Simulation summary

formula  symmetry  system  functional  remark  result  experiment
tetragonal niobium oxide arsenate (NbAsO5)  P4/n  -  DFT (LDA)  -  calculated band gap 3.10 eV  -
orthorhombic intermetallic TaPt3  Pmmn  -  DFT (r2SCAN)  -  B0 284 GPa  -
hexagonal CaRh6As4 (calcium rhodium arsenide)  P-6m2  -  DFT (r2SCAN)  -  V/N 15.5 Å³ per atom  volume = 15.33 Å³/atom (diffraction)
BaCaZnP2  Cmc21  holes  r²SCAN + spin-orbit coupling  The undoped crystal's own electrons and holes change the coefficient by 10 μV/K or more up to 10¹⁸ per cm³ at 900 K, and the second set's often at heavier doping and lower temperature too. Those values hang on the gap, and on giving electrons and holes the same relaxation time. r2SCAN usually makes a gap too narrow. HSE06 gives these bands a gap of 1.18 eV  thermoelectric power (TEP) at 600 K with doping of 1e+18 per cubic centimetre 612 μV K⁻¹; thermoelectric power (TEP) at 600 K with doping of 1e+19 per cubic centimetre 416 μV K⁻¹; thermoelectric power (TEP) at 600 K with doping of 1e+20 per cubic centimetre 226 μV K⁻¹; thermoelectric power (TEP) at 600 K with doping of 1e+21 per cubic centimetre 75 μV K⁻¹  -
cubic Ni2PdSe4 (nickel palladium selenide)  Fd-3m  -  DFT (r2SCAN)  -  absorptive part of the interband relative permittivity at 0.5 eV 68; absorptive part of the interband relative permittivity at 0.75 eV 54; absorptive part of the interband relative permittivity at 1 eV 33; absorptive part of the interband relative permittivity at 1.25 eV 24; absorptive part of the interband relative permittivity at 1.5 eV 22; absorptive part of the interband relative permittivity at 2 eV 17  -
ZnScInTe3  Pnma  -  r²SCAN+rVV10  -  magnitude of the Sc quadrupole coupling constant 8.75 MHz; highest nuclear quadrupole resonance frequency of scandium 1.83 MHz; EFG tensor eigenvalue Vzz for In -1.58 ×10²¹ V/m²; indium electric field gradient (EFG) asymmetry parameter 0.19; magnitude of the In quadrupole coupling constant 29.5 MHz; highest nuclear quadrupole resonance frequency of indium 4.91 MHz  -
orthorhombic intermetallic CuZn5  Amm2  -  DFT (r2SCAN)  -  unscreened Drude plasma energy 8.26 eV; minimum Drude plasma frequency over polarization directions 8.16 eV; ħω of the lowest plasmon 12.42 eV; Q_LSP (−ε′/ε″) at 633 nm 0.07; fraction of incident sunlight absorbed by an opaque specimen 27 %; fraction of daylight transmitted by a 10-nm-thick film 9 %  -
tetragonal Mo2MnB2 (molybdenum manganese boride)  P4/mbm  (110) slab  r²SCAN+rVV10  -  surface energy per unit area 3.73 J/m2  -
orthorhombic intermetallic Ca2IrPdSn4  Amm2  -  DFT (r2SCAN)  -  n(Sn 5p) per atom summed over filled states 3.0; band center ε_5p − EF of occupied Sn states -3.19 eV  -
cubic intermetallic Y4SnBi3  Pm-3m  -  r²SCAN+rVV10  -  EFG tensor eigenvalue Vzz for Sn 0.00 ×10²¹ V/m²; EFG tensor eigenvalue Vzz for Bi -3.80 ×10²¹ V/m²; bismuth electric field gradient (EFG) asymmetry parameter 0.00; magnitude of the Bi quadrupole coupling constant 38.7 MHz; highest nuclear quadrupole resonance frequency of bismuth 6.46 MHz  -
monoclinic Ca2ScWO6 (calcium scandium tungsten oxide)  P21/c  -  r²SCAN+U  -  hull distance 18 meV per atom; mass density 5.56 g cm⁻³  -
cubic perovskite cesium germanium tribromide  -  vacancy on the Br sublattice, in equilibrium with the phases into which the crystal would decompose  r²SCAN+rVV10 with HSE06 band edges  By its imaginary polar vibration the perfect crystal would distort at 0 K, and these numbers are for the undistorted form  E_form (EF at midgap) 1.12 eV  -
monoclinic CaB5O8(OH)·H2O  P21/c  -  r²SCAN+rVV10  -  effective hole mass along a direction tilted 17° from the c axis 4.5 m_0; hole mass along the b-axis 6.6 m_0; hole eff. mass (17° from bc-plane normal) 13 m_0  -
cubic intermetallic FeIr3  Pm-3m  -  DFT (r2SCAN)  -  absorptive part of the interband relative permittivity at 0.5 eV 174; absorptive part of the interband relative permittivity at 0.75 eV 105; absorptive part of the interband relative permittivity at 1 eV 69; absorptive part of the interband relative permittivity at 1.25 eV 64; absorptive part of the interband relative permittivity at 1.5 eV 69; absorptive part of the interband relative permittivity at 2 eV 45  -
orthorhombic CaZn2O3 (calcium zinc oxide)  Immm  at 15 GPa  hybrid DFT (HSE06)  -  calculated band gap 3.22 eV  -
monoclinic Sr2SiF8(001) slab  C2/m  13.1 Å film  hybrid DFT (HSE06)  -  surface EA 0.49 eV  -
MgCdSnSeS2  Cm  -  mBEEF  doubtful: it includes the strain energy of another functional's geometry  ΔEf -0.75 eV per atom  -
CuCNS  P63mc  Rh substituting for Cu, 5.56% Rh  DFT (r2SCAN)  -  net spin magnetic moment per cell 2 Bohr magnetons; highest spin moment of any atom 1.078 Bohr magnetons  -
monoclinic intermetallic Y4Rh2Zn5  P2/m  -  DFT (r2SCAN)  -  resistivity × MFP, worst axis 15.5 ×10⁻¹⁶ Ω m²  -
monoclinic Na2BaMo2O8 (sodium barium molybdenum oxide)  C2/c  (100) slab  DFT (r2SCAN)  -  valence band maximum below the vacuum level 6.65 eV  -
tetragonal ScIrSi3 (scandium iridium silicide)  I4mm  -  DFT (r2SCAN)  -  absorptive part of the interband relative permittivity at 3 eV 15; absorptive part of the interband relative permittivity at 5 eV 9.7  -
tetragonal Cr3PdN (chromium palladium nitride)  P-4m2  (101) slab, a half-occupied layer of Cr termination above CrPdN  DFT (r2SCAN)  -  workfunction 3.57 eV  -
monoclinic Li2SnSe3 (lithium tin selenide)  Cc  conduction-band electrons  r²SCAN + spin-orbit coupling  -  thermoelectric power (TEP) at 900 K with doping of 1e+18 per cubic centimetre -592 μV K⁻¹; thermoelectric power (TEP) at 900 K with doping of 1e+19 per cubic centimetre -397 μV K⁻¹; thermoelectric power (TEP) at 900 K with doping of 1e+20 per cubic centimetre -225 μV K⁻¹; thermoelectric power (TEP) at 900 K with doping of 1e+21 per cubic centimetre -101 μV K⁻¹  -
Cs3Rb3VI8  R-3m  -  r²SCAN+U+rVV10  -  Bader partial charge averaged over Cs sites 0.82 e; Bader partial charge averaged over Rb sites 0.83 e; Bader partial charge averaged over V sites 1.26 e; Bader partial charge averaged over I sites -0.77 e  -
monoclinic FrCuAs (francium copper arsenide)  C2/m  -  PET-MAD-S 1.6 (machine-learned potential)  -  isotropic shear modulus μ (Hill approximation) 10.98 GPa; E_Hill 28.69 GPa; Poisson's ratio (Voigt–Reuss–Hill average) 0.307; polycrystalline longitudinal elastic wave velocity vl 2.506 km s⁻¹; polycrystalline transverse sound velocity 1.323 km s⁻¹; ΘD (elastic) 138.8 K  -
monoclinic Mg2CuInSe4 (magnesium copper indium selenide)  Cm  -  HSE12s  -  average electron effective mass 0.16 m_0  -
Li2MnPtO6  C2  -  DFT (r2SCAN)  -  N(EF) with SOC 0.38 per eV per atom; E_coh with spin-orbit coupling 4.25 eV per atom  -
tetragonal Rb4TlCl5 (rubidium thallium chloride)  I4/m  -  r²SCAN+rVV10  -  centre of gravity of the occupied Cl 3p states with respect to the top of the valence band -1.43 eV  -
rhombohedral intermetallic Ni3Cu  R-3m  -  DFT (r2SCAN)  -  average QTAIM atomic volume of Ni 10.7 Å3; average QTAIM atomic volume of Cu 10.8 Å3  -
orthorhombic Ca2GaF7 (calcium gallium fluoride)  Pnma  -  DFT (r2SCAN)  -  hull distance 1 meV per atom; cohesive energy of the solid 5.03 eV per atom; mass density 3.53 g cm⁻³  -
triclinic La2W2O9  -  -  PBEsol0  -  calculated largest gap near EF 5.313 eV; calculated HOMO-LUMO gap 5.313 eV  -
Zn2Ti3O8  P63mc  -  DFT (r2SCAN)  -  in-plane (ab) hole effective mass 5.3 m_0; hole mass parallel to the c-axis 3.8 m_0  -